First-principles data

TiCrSe2 (P-31m)
functional: PBEsol
remark: doubtful
density of states within about 0.4 eV of the Fermi energy: 0.725 states/eV per atom
DOS spin polarization near E_F: -2.78 %
G_VRH: 49.07 GPa
Hill Young's modulus E_H: 120.5 GPa
highest phonon frequency at q = 0 for the cell used in the calculation: 264.8 cm-1
maximum local spin moment: 3.054 Bohr magnetons

URh2Ge2 (I4/mmm), +2.4% uniaxial strain along [100]
functional: HSE12s
density of states within about 0.4 eV of the Fermi energy: 0.368 states/eV per atom
maximum local spin moment: 2.114 Bohr magnetons

L12-ordered Pt3Co
functional: rVV10
density of states within about 0.4 eV of the Fermi energy: 1.328 states/eV per atom
DOS spin polarization near E_F: -40.28 %
maximum local spin moment: 2.021 Bohr magnetons
magnetocrystalline anisotropy K per atom (K > 0 for an easy axis): 0.000 meV per atom
MAE per unit volume (positive for easy-axis anisotropy): 0.000 MJ/m³
orbital magnetic moment of the most magnetic element: 0.074 Bohr magnetons
observed: ordered moment 1.64 μB (for Co, polarized neutron diffraction); Co0.25Pt0.75 (alloy, disordered fcc, Fm-3m): magnetic anisotropy constant 0.25 MJ/m³ (perpendicular anisotropy energy, (111)-textured 200 Å-class film grown at 200 °C on Pt underlayer)

rhombohedral Au4RhBa8 (R-3m), neutral Rh-on-Au antisite (site 1 of 2), 26-site supercell
functional: SOGGA
density of states within about 0.4 eV of the Fermi energy: 0.752 states/eV per atom